First-principles data

At the HSE06 level, cubic antiperovskite Sr3GeO shows a calculated smallest direct gap of 0.288 eV. At the GW (G₀W₀@r2SCAN) level, LaAlSe2 (Cm) (under 1.5 GPa pressure) (remark: doubtful) shows a calculated smallest direct gap of 1.722 eV. According to HSE06+D3, BaSeSO6 (R3) (+0.8% (0001) biaxial strain) has a calculated smallest direct gap of 5.513 eV, an energy relative to the unstrained cell of 0.097 meV/atom and a mean in-plane stress, positive in tension of 0.394 GPa. According to HISS, LiGaSiSe4 (I-4) has a calculated smallest direct gap of 4.181 eV. According to B1WC, Rb2Ga2SiGe (P-6m2) (+2% biaxial strain in the (0001) plane) has a calculated smallest direct gap of 0.690 eV. At the HSE06 level, Zr2S3Se (Pm) shows a calculated smallest direct gap of 1.656 eV and a hole mass (harmonic mean over directions) of 0.731 m_e. According to HSE06, CsNa2LaI6 (R3) has a calculated smallest direct gap of 4.506 eV. At the HISS+SOC level, the (1 1 0) surface of Ta2SnO6 (C2/m) (3.5 Å thick) (remark: doubtful: the cell's symmetry or starting geometry may have kept it from a lower structure) shows a calculated smallest direct gap of 4.021 eV. At the HSE06 level, open-framework silicon (Si24) (Cmcm) (+0.8% uniaxial deformation along [001]) shows a calculated smallest direct gap of 1.137 eV, a hole mass (harmonic mean over directions) of 0.292 m_e, an energy relative to the unstrained cell of 0.586 meV/atom and a uniaxial stress, positive in tension of 1.111 GPa. In the lab, unstrained Si (Cmcm) shows a smallest direct gap of 1.51 eV (single crystal, optical absorption). In the lab, unstrained Si (phase not stated) shows a hole mass of 0.16 m_e (lowest hole mass). At the HSE06 level, Ag2MgSiS3Se (Cm) shows a calculated smallest direct gap of 2.418 eV. According to r2SCAN0, β-strontium cyanamide has a calculated smallest direct gap of 6.241 eV. According to PBE0, Pb2Y2ZnW2O12 (R-3) has a calculated smallest direct gap of 4.519 eV. According to HISS+SOC, Cd4STe3 (Pmm2) has a calculated smallest direct gap of 1.432 eV. At the M08-SO level, Ga2B4As3Sb3 (P3m1) (+2% biaxial strain in (0001), no Poisson relaxation) shows a calculated smallest direct gap of 2.885 eV. At the PBEsol level, Cd6ZrO8 (Fm-3m) (at 2 GPa) shows a calculated smallest direct gap of 0.154 eV. According to HSE06+D3(BJ), BaP2O4H4 (Ccce) (-1% uniaxial deformation along [001]) has a calculated smallest direct gap of 6.775 eV and a hole mass (harmonic mean over directions) of 1.470 m_e.